DFT results

At the r2SCAN meta-GGA level, the magnesium aluminum chromium sulfide Mg2AlCr3S8 (No. 166) shows a net magnetic moment of 0.0 μB per atom. At the r²SCAN with HSE06 band edges level, nitrogen substituting for oxygen in Sr6ScAlB6O18 (No. 148) (site 18f at 0.03 0.88 0.14) shows a unpaired electrons (charge +1) of 0.00, a unpaired electrons (charge 0) of 1 and a unpaired electrons (charge -1) of 0.00. At the r²SCAN+rVV10 level, the titanium sulfide TiS2 (No. 166) shows a volume of 21 Å³ per atom. In experiments on TiS2 (C2/m), the volume is 39.12 Å³/atom (diffraction). According to PBEsol + SOC, the strontium tin phosphide SrSnP (No. 129) has a superconducting temperature at other mu star (0.10) of 0.80 K and a superconducting temperature at other mu star (0.16) of 0.20 K. According to r2SCAN meta-GGA, aluminum substituting for germanium in tantalum niobium germanide TaNb2Ge2 (No. 127) (1 in 12) has a lattice constant a of 6.846 Å, a lattice constant c of 3.549 Å, a mean distance from the doped site to its 9 nearest neighbours of 2.680 Å and a change in volume per atom of 0.079 %. At the GW (G0W0@r²SCAN) level, Ba3Si6O9N4 (No. 143) shows a computed band gap of 7.1 eV. At the r2SCAN meta-GGA level, BaNi2In3 intermetallic (No. 63) shows a permittivity at 633 nm (ε1) of 1.3 and a permittivity at 633 nm (ε2) of 15. At the r²SCAN+rVV10 level, PtGeSe (No. 29) shows a volume of 18 Å³ per atom. Measurements on it find a volume of 18.24 Å³/atom (diffraction). At the r2SCAN meta-GGA level, the potassium thorium vanadium oxide KTh2V3O12 (No. 15) shows a distance to the next valence band of 0.00 eV. According to PET-OMat-S (machine-learned potential), Ag7In intermetallic (No. 225) has a volume of 18 Å³ per atom. At the r2SCAN meta-GGA level, antiperovskite Nd3InN (Pm-3m) shows an electron phonon coupling lambda of 0.27, a three lowest branches share of lambda of 20 %, a superconducting temperature without 4f moments of 0.00 K, a superconducting temperature anisotropic without 4f moments of 0.00 K, a Sommerfeld coefficient with phonon enhancement of 5.4 mJ/(K² mol of formula units) and a states of both spins at Fermi level of 0.36 per eV per atom. According to r2SCAN meta-GGA, Sc4SeS2(10-11) (No. 166) (Sc termination above S and Sc and, on the other side, S termination above Sc and Se) has a mean surface energy of 1.11 J/m² and a mean tensile surface stress averaged over directions of 0.7 N/m. At the r2SCAN meta-GGA level, the scandium platinum arsenide ScPtAs (No. 216) shows a states at the Fermi level per eV per atom of its element (Sc 3d) of 0.007, a states at the Fermi level per eV per atom of its element (Pt 5d) of 0.00, a states at the Fermi level per eV per atom of its element (As 4s) of 0.00 and a states at the Fermi level per eV per atom of its element (As 4p) of 0.002. According to r²SCAN+rVV10, BaSe2F10 (C2/c) has an energy above hull of 0.0 meV/atom, a cohesive energy of 3.69 eV/atom and a density of 4.46 g/cm³. According to HSE06 hybrid DFT, LaPd2Pt2Ag intermetallic (No. 44) has a density of states within about 0.4 eV of the Fermi level of 0.538 states/eV per atom. According to r²SCAN+rVV10, the barium arsenide Ba3As2 (No. 167) has a mean electron effective mass of 0.27 electron masses. At the PBEsol+DMFT at 600 K with a fixed double counting level, LuFe4B (P6/mmm) shows a magnetic ions' share of the states at the poorer edge of the gap by DMFT, taken as 0 if there is no gap or a wide band sets it of 0.00 % and a mean lasting moment of the Fe atoms by DMFT of 1.23 μB. According to r²SCAN+D3(BJ), the hafnium tantalum platinum sulfide HfTa2Pt2S10 (No. 12) has a shortest distance from Pt to its first shell of neighbours of 2.372 Å and a longest distance from Pt to its first shell of neighbours of 2.412 Å. According to r²SCAN+U, langasite-type Fe3Sr3SbSi2O14 has an electron density of states mass of 6.6 m_e, an effective density of conduction states at 300 K of 4.3e+20 per cm³, a distance to the next conduction band of its spin of 0.08 eV, a distance to the conduction bottom of the other spin of 0.16 eV, a hole mass of 4.7 m_e and a hole density of states mass of 2.5 m_e. At the DFT (PBEsol) level, the sodium tantalum niobium oxide Na3Ta2NbO9 (No. 65) shows a shear modulus (Hill average) of 113.3 GPa, a Young's modulus (Hill average) of 286.4 GPa, a Poisson's ratio (Hill average) of 0.264, a longitudinal speed of sound in a polycrystal of 7.659 km/s and a transverse speed of sound in a polycrystal of 4.339 km/s. According to r²SCAN+rVV10, C8H5BF3IO4 (No. 2) has a mean electron effective mass of 18.00 electron masses. According to r2SCAN meta-GGA, TaW2 intermetallic (No. 139) has a unscreened plasma energy of free electrons of 6.60 eV, a least unscreened plasma energy over polarisations of 6.13 eV, a plasmonic quality −ε1/ε2 at 633 nm of 0.06, a sunlight absorbed by an opaque piece of 38 %, a daylight through a 10 nm film of 21 % and a width of hyperbolic range of 0.00 eV. At the r2SCAN meta-GGA level, Ag12RhWO16P2 (No. 196) shows a density of 6.92 g/cm³ and a cohesive energy of 4.04 eV/atom. According to HSE06 hybrid DFT, phosphorus substituting for tin in amorphous O60Zn20Sn20 (mean over sites) (remark: this method missed its lab check; a learned potential made the glass; only 1 of 6 sites gave a value) has a vertical level above valence band (charge -1 to 0) of 0.32 eV and a vertical level below conduction band (charge -1 to 0) of 2.09 eV. According to GFN1-xTB (tight binding), AlB3As4 (No. 160) (at 16 GPa) has a volume of 14 Å³ per atom. According to r2SCAN meta-GGA, Y6Mg23Te (Fm-3m) has an elastic constant (C11) of 60.9 GPa, an elastic constant (C12) of 36.6 GPa and an elastic constant (C44) of 35.2 GPa. At the r²SCAN+rVV10 level, MoOCl4 (P-1) shows a mean Bader basin volume (Mo) of 10.8 Å³, a mean Bader basin volume (O) of 16.6 Å³ and a mean Bader basin volume (Cl) of 28.1 Å³. According to HSE06 hybrid DFT, the hafnium germanide Hf2Ge (No. 140) (-1% biaxial strain in the (001) plane) has a lowest optical phonon at the zone centre (negative if imaginary) of 86.81 cm⁻¹. According to HSE06 hybrid DFT, Rb2LiAuH4 (Fddd) has a computed least direct gap of 2.95 eV, a computed band gap with spin-orbit coupling of 2.93 eV and a computed least direct gap with spin-orbit coupling of 2.93 eV. At the CHGNet 0.3.0 (machine-learned potential) level, AlIn3P2As2 (No. 156) (remark: without LO-TO splitting) shows a highest zone-center phonon frequency of 253 cm⁻¹. According to r²SCAN+rVV10, amorphous Sn50Si30Ge20 oxide (remark: a learned potential made the glass) has a density of 4.74 g/cm³. According to r2SCAN meta-GGA, the magnesium rhodium oxide Mg2Rh3O8 (No. 12) has a mean Bader basin volume (Mg) of 5.2 Å³, a mean Bader basin volume (Rh) of 11.0 Å³ and a mean Bader basin volume (O) of 12.9 Å³.